{"formula": "tetragonal AsB2N", "sg": "P-4m2", "xc": "DFT-PBE", "directionally averaged linear coefficient of thermal expansion (CTE) at 300 K [ppm/K]": 6.200, "heat-capacity-weighted average of the mode Grüneisen parameters at 300 K": 1.372, "Cp (300 K) [J/(mol K)]": 61.60, "standard entropy at 298.15 K [J/(mol K)]": 45.36}
{"formula": "Ir", "xc": "PET-OMAD-S (machine-learned potential)", "directionally averaged linear coefficient of thermal expansion (CTE) at 300 K [ppm/K]": 6.951, "heat-capacity-weighted average of the mode Grüneisen parameters at 300 K": 2.847, "Cp (300 K) [J/(mol K)]": 24.30, "standard entropy at 298.15 K [J/(mol K)]": 34.30, "experiment": "linear thermal expansion coefficient 6.5 10⁻⁶/K (fcc, 293 to 373 K), Grüneisen parameter 1.97, heat capacity 25 J/(mol K) (fcc), standard entropy 8.48 cal/(mol K) (fcc, 298 K)"}
{"formula": "LiF", "sg": "Fm-3m", "xc": "DFT (LDA)", "directionally averaged linear coefficient of thermal expansion (CTE) at 300 K [ppm/K]": 26.68, "heat-capacity-weighted average of the mode Grüneisen parameters at 300 K": 1.630, "Cp (300 K) [J/(mol K)]": 40.66, "standard entropy at 298.15 K [J/(mol K)]": 32.14, "experiment": "linear thermal expansion coefficient 37 10⁻⁶/K (273 to 373 K), Grüneisen parameter 1.6 (low-temperature limit), heat capacity 9.67 cal/(mol K) (273 to 293 K, mean over range), standard entropy 8.523 cal/(mol K) (rock-salt)"}
{"formula": "monoclinic ordered CdSe0.5S0.5", "sg": "Cm", "xc": "PET-OMAD-S (machine-learned potential)", "directionally averaged linear coefficient of thermal expansion (CTE) at 300 K [ppm/K]": 3.844, "heat-capacity-weighted average of the mode Grüneisen parameters at 300 K": 0.428, "Cp (300 K) [J/(mol K)]": 47.36, "standard entropy at 298.15 K [J/(mol K)]": 80.18}
{"formula": "NaCl-type BaO", "xc": "PET-OMAD-S (machine-learned potential)", "directionally averaged linear coefficient of thermal expansion (CTE) at 300 K [ppm/K]": 17.94, "heat-capacity-weighted average of the mode Grüneisen parameters at 300 K": 2.078, "Cp (300 K) [J/(mol K)]": 48.72, "standard entropy at 298.15 K [J/(mol K)]": 74.94, "experiment": "linear thermal expansion coefficient 17.8 10⁻⁶/K (B1, 293 to 1148 K), Grüneisen parameter 1.631 (rock salt, 298 K), heat capacity 47 J/(mol K) (298 K), standard entropy 70.42 J/(mol K) (298 K)"}
{"formula": "Nb", "sg": "Im-3m", "xc": "DFT-PBEsol", "directionally averaged linear coefficient of thermal expansion (CTE) at 300 K [ppm/K]": 7.175, "heat-capacity-weighted average of the mode Grüneisen parameters at 300 K": 1.652, "Cp (300 K) [J/(mol K)]": 25.08, "standard entropy at 298.15 K [J/(mol K)]": 35.58, "experiment": "linear thermal expansion coefficient 7.3 10⁻⁶/K (standard conditions), Grüneisen parameter 1.6 (bcc), heat capacity 24.9 J/(mol K), standard entropy 36 J/(mol K) (cubic, 298 K)"}
{"formula": "cubic BaLi", "sg": "Pm-3m", "xc": "DFT-PBEsol", "directionally averaged linear coefficient of thermal expansion (CTE) at 300 K [ppm/K]": 20.82, "heat-capacity-weighted average of the mode Grüneisen parameters at 300 K": 0.648, "Cp (300 K) [J/(mol K)]": 50.32, "standard entropy at 298.15 K [J/(mol K)]": 92.76}
{"formula": "B1 ClLi", "xc": "PET-OMAD-S (machine-learned potential)", "directionally averaged linear coefficient of thermal expansion (CTE) at 300 K [ppm/K]": 46.59, "heat-capacity-weighted average of the mode Grüneisen parameters at 300 K": 2.072, "Cp (300 K) [J/(mol K)]": 49.94, "standard entropy at 298.15 K [J/(mol K)]": 58.06, "experiment": "linear thermal expansion coefficient 44.8 10⁻⁶/K (crystallites supported on Dy2O3/MgO catalyst, from shift of d-values below melting, high-temperature XRD), Grüneisen parameter 1.54 (expansion), heat capacity 48.03 J/(mol K) (298.15 K), standard entropy 59.33 J/(mol K) (298.15 K)"}
{"formula": "zinc-blende OZn", "case": "P = 1.5 GPa", "xc": "PET-OMAD-S (machine-learned potential)", "directionally averaged linear coefficient of thermal expansion (CTE) at 300 K [ppm/K]": 2.770, "heat-capacity-weighted average of the mode Grüneisen parameters at 300 K": 0.436, "Cp (300 K) [J/(mol K)]": 40.20, "standard entropy at 298.15 K [J/(mol K)]": 45.58, "experiment": "OZn (P63mc) at ambient pressure: Grüneisen parameter 0.81; OZn (hexagonal, P63mc) at ambient pressure: linear thermal expansion coefficient 4 10⁻⁶/K (single crystal, whisker); OZn (wurtzite, P63mc) at ambient pressure: heat capacity 40.2 J/(mol K) (298 K); OZn (zincite, P63mc) at ambient pressure: standard entropy 43.64 J/(mol K) (298 K)"}
{"formula": "rock-salt ScN", "sg": "Fm-3m", "xc": "DFT-PBEsol", "directionally averaged linear coefficient of thermal expansion (CTE) at 300 K [ppm/K]": 7.639, "heat-capacity-weighted average of the mode Grüneisen parameters at 300 K": 1.752, "Cp (300 K) [J/(mol K)]": 38.18, "standard entropy at 298.15 K [J/(mol K)]": 29.92, "experiment": "linear thermal expansion coefficient 8.4 10⁻⁶/K (face-centred cubic, 293 to 1343 K), heat capacity 37.1 J/(mol K) (298.15 K), standard entropy 30 J/(mol K)"}
{"formula": "NaCl-type BrK", "xc": "DFT-PBE", "directionally averaged linear coefficient of thermal expansion (CTE) at 300 K [ppm/K]": 43.56, "heat-capacity-weighted average of the mode Grüneisen parameters at 300 K": 1.630, "Cp (300 K) [J/(mol K)]": 52.30, "standard entropy at 298.15 K [J/(mol K)]": 99.36, "experiment": "linear thermal expansion coefficient 41 10⁻⁶/K (cubic, single crystal), Grüneisen parameter 1.43 (adiabatic decompression), heat capacity 52.36 J/(mol K) (rocksalt), standard entropy 95.9 J/(mol K) (298.15 K, evaluated compilation)"}
{"formula": "cubic N4ScZr3", "sg": "Pm-3m", "xc": "DFT-PBEsol", "directionally averaged linear coefficient of thermal expansion (CTE) at 300 K [ppm/K]": 6.180, "heat-capacity-weighted average of the mode Grüneisen parameters at 300 K": 1.725, "Cp (300 K) [J/(mol K)]": 157.28, "standard entropy at 298.15 K [J/(mol K)]": 138.08}
{"formula": "HfNb3B8", "sg": "P6/mmm", "xc": "PET-OMAD-S (machine-learned potential)", "directionally averaged linear coefficient of thermal expansion (CTE) at 300 K [ppm/K]": 5.668, "heat-capacity-weighted average of the mode Grüneisen parameters at 300 K": 1.446, "Cp (300 K) [J/(mol K)]": 200.0, "standard entropy at 298.15 K [J/(mol K)]": 165.4}
{"formula": "tetragonal C2HfNb", "sg": "P4/mmm", "xc": "DFT-PBEsol", "directionally averaged linear coefficient of thermal expansion (CTE) at 300 K [ppm/K]": 5.588, "heat-capacity-weighted average of the mode Grüneisen parameters at 300 K": 1.796, "Cp (300 K) [J/(mol K)]": 75.52, "standard entropy at 298.15 K [J/(mol K)]": 73.32}
{"formula": "Au", "xc": "DFT-PBE", "directionally averaged linear coefficient of thermal expansion (CTE) at 300 K [ppm/K]": 18.57, "heat-capacity-weighted average of the mode Grüneisen parameters at 300 K": 3.402, "Cp (300 K) [J/(mol K)]": 26.21, "standard entropy at 298.15 K [J/(mol K)]": 51.05, "experiment": "linear thermal expansion coefficient 14.2 10⁻⁶/K (298 K, CRC Handbook value), Grüneisen parameter 3.05, heat capacity 25.4 J/(mol K) (293 K), standard entropy 48 J/(mol K) (300 K, calorimetry)"}
{"formula": "BeTe", "sg": "F-43m", "xc": "PET-OMAD-S (machine-learned potential)", "directionally averaged linear coefficient of thermal expansion (CTE) at 300 K [ppm/K]": 6.987, "heat-capacity-weighted average of the mode Grüneisen parameters at 300 K": 0.794, "Cp (300 K) [J/(mol K)]": 41.26, "standard entropy at 298.15 K [J/(mol K)]": 53.28, "experiment": "linear thermal expansion coefficient 7.66 10⁻⁶/K (300 K, handbook value)"}
{"formula": "rock-salt NZr", "xc": "PET-OMAD-S (machine-learned potential)", "directionally averaged linear coefficient of thermal expansion (CTE) at 300 K [ppm/K]": 6.854, "heat-capacity-weighted average of the mode Grüneisen parameters at 300 K": 1.790, "Cp (300 K) [J/(mol K)]": 39.54, "standard entropy at 298.15 K [J/(mol K)]": 38.02, "experiment": "linear thermal expansion coefficient 6.97 10⁻⁶/K (cubic), heat capacity 40.4 J/(mol K) (B1, 298 K), standard entropy 38.86 J/(mol K) (298 K)"}
{"formula": "Al2AsP", "sg": "P-4m2", "xc": "DFT-PBEsol", "directionally averaged linear coefficient of thermal expansion (CTE) at 300 K [ppm/K]": 3.387, "heat-capacity-weighted average of the mode Grüneisen parameters at 300 K": 0.492, "Cp (300 K) [J/(mol K)]": 85.68, "standard entropy at 298.15 K [J/(mol K)]": 97.72}
{"formula": "Rh", "xc": "PET-OMAD-S (machine-learned potential)", "directionally averaged linear coefficient of thermal expansion (CTE) at 300 K [ppm/K]": 8.358, "heat-capacity-weighted average of the mode Grüneisen parameters at 300 K": 2.391, "Cp (300 K) [J/(mol K)]": 23.82, "standard entropy at 298.15 K [J/(mol K)]": 29.75, "experiment": "linear thermal expansion coefficient 8.5 10⁻⁶/K (fcc, 293 to 373 K), Grüneisen parameter 2.26, heat capacity 24.9 J/(mol K) (300 K), standard entropy 31.8 J/(mol K) (fcc, 298 K)"}
{"formula": "cubic ordered K0.5Na1.5O", "sg": "Pn-3m", "xc": "PET-OMAD-S (machine-learned potential)", "directionally averaged linear coefficient of thermal expansion (CTE) at 300 K [ppm/K]": 27.60, "heat-capacity-weighted average of the mode Grüneisen parameters at 300 K": 1.528, "Cp (300 K) [J/(mol K)]": 71.55, "standard entropy at 298.15 K [J/(mol K)]": 91.41}
{"formula": "Pt", "case": "P = 5 GPa", "xc": "PET-OMAD-S (machine-learned potential)", "directionally averaged linear coefficient of thermal expansion (CTE) at 300 K [ppm/K]": 8.802, "heat-capacity-weighted average of the mode Grüneisen parameters at 300 K": 2.838, "Cp (300 K) [J/(mol K)]": 24.64, "standard entropy at 298.15 K [J/(mol K)]": 39.30, "experiment": "Pt (Fm-3m) at ambient pressure: Grüneisen parameter 2.54 (derived from expansion, compressibility and heat capacity), standard entropy 41.6 J/(mol K) (298.15 K, evaluated compilation); Pt (fcc, Fm-3m) at ambient pressure: linear thermal expansion coefficient 9 10⁻⁶/K (293 K), heat capacity 25.86 J/(mol K) (298 K)"}
{"formula": "rock-salt CTa", "sg": "Fm-3m", "xc": "DFT-PBEsol", "directionally averaged linear coefficient of thermal expansion (CTE) at 300 K [ppm/K]": 5.333, "heat-capacity-weighted average of the mode Grüneisen parameters at 300 K": 1.978, "Cp (300 K) [J/(mol K)]": 37.30, "standard entropy at 298.15 K [J/(mol K)]": 41.46, "experiment": "linear thermal expansion coefficient 6.3 10⁻⁶/K (B1 (NaCl), MC_x), heat capacity 36.8 J/(mol K) (B1, 298 K), standard entropy 10.1 cal/(mol K) (298 K)"}
{"formula": "rock-salt CTi", "xc": "DFT-PBEsol", "directionally averaged linear coefficient of thermal expansion (CTE) at 300 K [ppm/K]": 5.527, "heat-capacity-weighted average of the mode Grüneisen parameters at 300 K": 1.568, "Cp (300 K) [J/(mol K)]": 34.10, "standard entropy at 298.15 K [J/(mol K)]": 23.72, "experiment": "linear thermal expansion coefficient 7.2 10⁻⁶/K (cubic, ceramic, approximate), heat capacity 33.8 J/(mol K) (NaCl type), standard entropy 5.79 cal/(mol K) (S(298.15 K) - S(0 K))"}
{"formula": "fluorite-type AuGa2", "xc": "PET-OMAD-S (machine-learned potential)", "directionally averaged linear coefficient of thermal expansion (CTE) at 300 K [ppm/K]": 15.57, "heat-capacity-weighted average of the mode Grüneisen parameters at 300 K": 1.838, "Cp (300 K) [J/(mol K)]": 74.46, "standard entropy at 298.15 K [J/(mol K)]": 127.68}